HSE06 gives NaAlSiO4 (Pca21) a theoretical band gap of 6.52 eV.

LDA gives cubic PuRu (Pm3̄m) (uniaxial [110] strain of +2.4%, laterally clamped) (remark: doubtful) a theoretical band gap of 0.00 eV.

HSE06 predicts that monoclinic C₁₃H₈N₂OTe (C2) has a theoretical band gap of 1.98 eV.

HSE06 gives rhombohedral Sb₂Te₂Se (R3m) a theoretical band gap of 0.64 eV. Experimentally, Sb2Te2Se (alloy, R-3m) has a band gap of 0.42 eV (98 K, FTIR).